When C4H5F3O3 (P-1) (at 3 GPa) is calculated with HSE06+BSE, the binding energy of the lowest Q = 0 exciton is 3.850 eV, the lowest dipole-allowed exciton energy is 5.446 eV and the refractive index at 589 nm including excitonic effects is 1.612. We ran r2SCAN on TaFeCo₂ (P4/mmm) and found that its μ_0M_s is 0.68 T and its spin polarization of the density of states at the Fermi level is -93 %. We ran r2SCAN + spin-orbit coupling on La₄PtO₇ (C2/m) and found that its SOC-induced valence-band spin splitting is 0.00 meV, its spin-splitting parameter α of the valence band is 0.00 eV Å, its spin splitting of the conduction band is 0.00 meV and its coefficient α of the linear-in-k spin splitting in the conduction band is 0.00 eV Å. We ran PBEsol on Fe₇Co₃PdNi₃ (P4mm) (+1.8% shear strain between [001] and [100]) and found that its mean nearest-neighbour distance is 2.444 angstrom, its shortest bond length from Pd to its first coordination sphere is 2.582 angstrom and its longest Pd bond length in the first coordination shell is 2.673 angstrom. When Hf₄ZrVN₄ (Cm) is calculated with HSE06, the density of electronic states g(E) within roughly 0.2 eV on either side of the Fermi level is 0.353 states/eV per atom. When Mg₂Al₂Se₅ (P-3m1) (at 300 K) is calculated with r2SCAN+rVV10, the κ_ph is 5.9 W/m-K, the isotopically pure lattice thermal conductivity is 6.2 W/m-K, the lattice thermal conductivity κ_L for 100 nm grains is 4.0 W/m-K, the lattice heat diffusivity is 3.6 mm²/s, the volumetric heat capacity at constant volume is 1.64 MJ/(m³ K) and the mode-heat-capacity-weighted average anharmonic linewidth as a percentage of frequency is 1.9. We ran r2SCAN+rVV10 on Al2Se2S (Imm2) and found that its elastic stiffness constant C44 is 28.4 GPa, its elastic stiffness constant C55 is 29.7 GPa and its elastic stiffness constant C66 is 10.8 GPa. When NbMnCo (Imma) is calculated with r2SCAN, the largest spin magnetic moment in an atom-centered sphere is 2.74 Bohr magnetons, the average spin splitting in the highest 1 eV of occupied states is 0.153 eV, the average spin splitting within 1 eV above the conduction band minimum is 0.17 eV, the max. current spin polarization P_max is 11 % and the min E(other magnetic orders) − min E(altermagnetic orders) is 4.5 meV per magnetic atom. When Cr₂RuIr₉ (P4/mmm) is calculated with r2SCAN, the modulus of the Cr atomic spin moment with SO coupling is 2.48 Bohr magnetons. When Na3Bi2NpSe6 (C2/m) is calculated with r2SCAN+rVV10, the E_hull is 0.0 meV/atom, the cohesive energy is 3.62 eV/atom, the ρ is 6.26 g/cc and the formation enthalpy with spin-orbit coupling is -1.082 eV/atom. We ran r2SCAN on Y₂NiRh₃As₄ (P-4m2) and found that its Rh–As nearest-neighbor distance is 2.40 angstrom, its Ni–As nearest-neighbor distance is 2.48 angstrom and its Y–As nearest-neighbor distance is 3.16 angstrom. When ScMnFe₄ (F-43m) is calculated with r2SCAN, the ω_p is 3.48 eV, the v_F,rms is 2.21 ×10⁵ m/s, the ρ_0λ product is 11.9 ×10⁻¹⁶ Ω m² and the degree of transport spin polarisation is 31 %. When Zr₂B₃ (Cmcm) is calculated with r2SCAN, the interband imaginary permittivity ε″ at 3 eV is 14 and the interband imaginary permittivity ε″ at 5 eV is 9.5. When C₁₆H₁₉NO₃ (P-1) is calculated with r2SCAN+rVV10, the enthalpy of formation is -0.13 eV/atom. When amorphous Al32La31Si25Zr12 oxide is calculated with r2SCAN+rVV10 (remark: a learned potential made the glass), the average BEC of Al is 2.79 e, the average BEC of La is 4.02 e, the average BEC of O is -2.08 e, the average BEC of Si is 3.25 e and the average BEC of Zr is 4.56 e. When cinnabar cadmium telluride (P3₁21) (+3% shear strain between [11-20] and [1-100]) is calculated with Stillinger-Weber (force field), the E_strain is 0.722 meV/atom and the τ is 0.233 GPa. We ran r2SCAN0 on Ba₃Zr₂O₇ (I4/mmm) (remark: without LO-TO splitting) and found that its highest-frequency Γ mode without LO–TO splitting is 683 1/cm. We ran HSE06 on Ca2Ag3AsO6 (C2/m) and found that its optical permittivity ε_opt is 4.36, its refractive index (RI) is 2.09, its linear birefringence is 0.018, its sub-gap reflectivity R is 0.124 and its electronic polarizability is 21.9 Å³ per formula unit. We ran r2SCAN on Ag₂Cr₃NbS₈ (C2) and found that its μ_Nb is 0.12 Bohr magnetons. When La₅MgIn₃ (P6₃/mcm) is calculated with r2SCAN, the La–In nearest-neighbor distance is 3.25 angstrom, the closest La–La contact distance is 3.47 angstrom and the closest Mg–Mg contact distance is 3.47 angstrom. We ran PBEsol on the (100) surface plane of SrCu₂As₂ (P4/nmm) (4.2 Å film) and found that its surface energy γ is 0.79 J/m^2. We ran CCSD(T) embedded in RPA+ on Cl vacancy diffusion in SrCl₂ (strontium chloride) (fluorite-type, q=+1) and found that its hopping barrier ΔE_m for the shortest site-to-site jump (3.50 Å) is 0.22 eV. We ran r2SCAN on WPd₅Au₄ (P4/mmm) and found that its real part ε_1 of the complex permittivity for 633 nm light is -9.8 and its absorptive part ε_2 of the complex permittivity for 633 nm light is 18. We ran r2SCAN+rVV10 shifted to the HSE06 gap on K₃Tm₂YSe₆ (C2/m) and found that its index of refraction at 589 nm for light polarized perpendicular to the ab-plane is 2.29, its RI at 589 nm (along a) is 2.45 and its n_b(589 nm) is 2.45. In experiments on GaTe (P63/mmc), the smallest direct gap is 1.45 eV (film, optical transmission). When hexagonal GaTe (P63/mmc) is calculated with r2SCAN+rVV10, the computed minimum direct energy gap is 1.15 eV. We ran MACE-MPA-0 (machine-learned potential) on ordered ZrSi₁.₅Ge₀.₅C₂ (I-4m2) and found that its lowest zone-centre optic mode frequency (negative when imaginary) is 39.11 1/cm. We ran HSE06 on ordered Cd₀.₅Hg₀.₅Se₀.₅Te₀.₅ (P2) and found that its computed maximum gap around the Fermi energy is 0.739 eV and its computed gap between the highest occupied and lowest unoccupied levels is 0.739 eV. When Ti₂RuMoN₂ (Imm2) is calculated with r2SCAN, the electron-phonon interaction constant lambda is 0.377 and the electronic MFP λ_e (T = 300 K) is 4.704 nm. When RuPdPt₂ (P4/mmm) is calculated with r2SCAN, the density of states at the Fermi level with spin-orbit coupling is 1.15 per eV per atom. When CsIO₃ (cesium iodate) (Pmn2₁) is calculated with r2SCAN, the highest longitudinal-optic (LO) polar mode frequency is 808 1/cm. When V4SiSe8 (F-43m) is calculated with r2SCAN, the enthalpy of formation is -0.82 eV/atom. When Ba2P2O7 (Pnma) is calculated with r2SCAN+rVV10, the modulus of rigidity (G) is 29 GPa and the modulus of elasticity in tension is 76 GPa.